Calculated properties

We ran r²SCAN on Ti8Ta2Rh (#12) and found that its EFG V_zz (Ta) is -4.34 ×10²¹ V/m², its tantalum electric field gradient (EFG) asymmetry parameter is 0.48, its unsigned quadrupole coupling constant (QCC) of Ta is 333 MHz, its highest Ta NQR frequency is 69.6 MHz, its EFG V_zz (Rh) is -3.25 ×10²¹ V/m² and its rhodium electric field gradient (EFG) asymmetry parameter is 0.99. When SrZrNi10 (#47) is calculated with r²SCAN, the J_s is 0.29 T and the spin polarisation at the Fermi level is -53 %. When Pd(AsF6)2 (P-1) is calculated with r2SCAN+rVV10, the palladium phonon band centre is 184 cm⁻¹, the arsenic phonon band centre is 337 cm⁻¹ and the fluorine phonon band centre is 359 cm⁻¹. When Zn2SeTe (#115) (+0.5% uniaxial strain along [001]) is calculated with r²SCAN, the mean strain normal to the load axis is -0.170 %. When Ca6Cu2Al (#71) is calculated with r²SCAN, the interstitial electron count per f.u. is 0.90. We ran r²SCAN on Gd3Ag4Cd2 (I4/mmm) and found that its average volume per atom is 22.6 Å^3/atom. We ran r²SCAN on Cs2Zn2Si8O19 (#5) and found that its number of 5p electrons per cesium atom in filled states is 5.9, its occupied Cs 5p band centre relative to the VBM is -5.72 eV, its number of 3d electrons per zinc atom in filled states is 9.9, its occupied Zn 3d band centre relative to the VBM is -3.71 eV, its number of 3p electrons per silicon atom in filled states is 0.9 and its occupied Si 3p band centre relative to the VBM is -5.06 eV. We ran r²SCAN on TiTa2Sn (#123) and found that its perceptual lightness L* is 79, its CIE 1976 a* coordinate is 4, its CIELAB b* is 2 and its C*_ab is 4. When F_{O} in Ba2MgC6O6N6 (#148) (in equilibrium with the phases into which the crystal would decompose) is calculated with r2SCAN with HSE06 band edges (remark: further charges may be stable), the ΔE_f(q = +1) with the Fermi energy at the VBM is -0.51 eV, the ΔE_f(q = 0) with the Fermi energy at the VBM is 3.38 eV and the ΔE_f(q = -1) with the Fermi energy at the VBM is 7.23 eV. We ran r²SCAN on CaIrCuGe2 (#119) and found that its average volume per atom is 17.7 Å^3/atom. When perovskite-type Sc3InB is calculated with r²SCAN, the number of 3d electrons per scandium atom in filled states is 1.7, the occupied Sc 3d band center relative to the Fermi level is -1.15 eV, the number of 5s electrons per indium atom in filled states is 1.3, the occupied In 5s band center relative to the Fermi level is -5.07 eV, the number of 5p electrons per indium atom in filled states is 2.9 and the occupied In 5p band center relative to the Fermi level is -1.04 eV. We ran r²SCAN on the (201) surface of TiMnH (#51) and found that its surface energy is 1.75 J m⁻². We ran r²SCAN on C49 HfGe2 (at 300 K) and found that its cubic anharmonic force as a percentage of the harmonic force at classical thermal displacements is 15, its percent 4-phonon contribution to τ⁻¹ of heat-carrying phonons is 8 and its percentage of lattice thermal conductivity from wave-like tunnelling is 1. When LiTaO3 (#63) is calculated with SevenNet-l3i5 (machine-learned potential), the average volume per atom is 14.7 Å^3/atom. When LiTaO3 (R3c) is measured, the volume is 10.57 Å³/atom (293 K, diffraction). We ran r²SCAN on the (10-10) surface of La5Ge3 (P63/mcm) (ending in Ge over La) and found that its displacement of surface germanium atoms away from the middle of the slab is -0.16 angstrom. We ran r²SCAN on Ba2GaGe (#11) and found that its bulk modulus is 29 GPa. We ran r2SCAN+D4 on Al (+2.25% shear strain between [001] and [110]) and found that its N(E) within ~0.2 eV of E_F is 0.345 states/eV per atom, its average Fermi velocity is 15.39 10⁵ m/s, its total energy per atom referenced to zero strain is 1.182 meV per atom and its σ_shear is 1.328 GPa. We ran r2SCAN+rVV10 on CdZn4Se5 (#119) and found that its bulk modulus is 65 GPa. When C20H22N2NiO10S2 (P-1) is calculated with r2SCAN+rVV10 shifted to the HSE06 gap, the principal refractive index at 589 nm (40° from a) is 1.54, the RI at 589 nm (close to the ab-plane normal) is 1.90 and the index of refraction at 13° to the b-axis for a wavelength of 589 nm is 1.95. When the (Al_{Hf}–F_{O}) defect complex in monoclinic HfO2 (#14) is calculated with HSE (remark: the host may rearrange around Al_Hf–F_O(+2); shallow levels aren't counted), the maximum stable defect charge q is 2 e. We ran r²SCAN on BaFe2Ga9 (#191) and found that its bare intraband plasma frequency ħω_p is 2.34 eV, its minimum principal-axis bare plasma energy ħω_p,min is 2.15 eV, its lowest-energy plasmon is 13.43 eV, its total solar absorptance of an opaque surface is 41 %, its visible light transmittance of a 10 nm film is 11 % and its spectral width of the indefinite-permittivity range is 0.00 eV. When Hf2Zr3MoN6 (P-62m) is calculated with r²SCAN, the unit-cell edge length a is 5.381 angstrom, the cell parameter along the c axis is 5.519 angstrom, the calculated density is 9.726 g/cm³ and the mean nearest-neighbour (NN) spacing is 2.250 angstrom. When Cs2TlAcBr6 (#14) is calculated with r2SCAN+rVV10, the theoretical band gap is 4.26 eV. We ran dielectric-dependent PBE0 on amorphous La0.8Ta0.2O1.7 on InGaAs2 (remark: a learned potential made the glass; this method failed its lab check) and found that its theoretical band-gap energy of the gate insulator is 5.485 eV.